By experiment, one obtains for BPt (P63/mmc, Z = 2, diffraction) a unit cell volume of 39.63 Å³.
Measurements on FeSb2 (marcasite, Pnnm, 6 atoms per cell, 20 K, synchrotron powder XRD) yield a unit cell volume of 120 Å³.
Measurements on TbTl (CsCl type, Pm-3m, 2 atoms per cell, 298 K) yield a unit cell volume of 53.16 Å³.
Measurements on Mn5Ge3 (hexagonal D8_8 (Mn5Si3 type), P63/mcm, 16 atoms per cell, 300 K, diffraction) yield a unit cell volume of 225.8 Å³.
By experiment, one obtains for BaYb2NiO5 (Pnma, Z = 4, diffraction) a unit cell volume of 477.1 Å³.
Measurements on MgCO3 (calcite type, R-3c, hexagonal axes, Z = 6, 300 K, hexagonal setting, energy-dispersive powder XRD) yield a unit cell volume of 279.7 Å³.
Measurements on Nd (α, hP4, P63/mmc, 4 atoms per cell, 298 K) yield a unit cell volume of 136.7 Å³.
By experiment, one obtains for AlCo (β, Pm-3m, Z = 1) a unit cell volume of 23.25 Å³.
By experiment, one obtains for Mn5As3ClO12 (P63/m, Z = 2, 296 K, diffraction) a unit cell volume of 526.2 Å³.
By experiment, one obtains for Co2SiP4O14 (C2/c, 84 atoms per cell, 293 K, diffraction) a unit cell volume of 999.1 Å³.
Measurements on K2SmF5 (Pna21, 32 atoms per cell, diffraction) yield a unit cell volume of 536.9 Å³.
Measurements on KCl (Fm-3m, Z = 4, 298 K, x-ray diffraction) yield a unit cell volume of 247.7 Å³.
By experiment, one obtains for Sr2AlTaO6 (double perovskite, Fm-3m, 40 atoms per cell) a unit cell volume of 472.9 Å³.
Measurements on Ba2YbNbO6 (Fm-3m, 40 atoms per cell, powder X-ray diffraction) yield a unit cell volume of 589.3 Å³.
Measurements on Zn4B6SO12 (I-43m, 46 atoms per cell, 300 K, diffraction) yield a unit cell volume of 445.7 Å³.
By experiment, one obtains for ThAg2 (P6/mmm, 3 atoms per cell, diffraction) a unit cell volume of 67.96 Å³.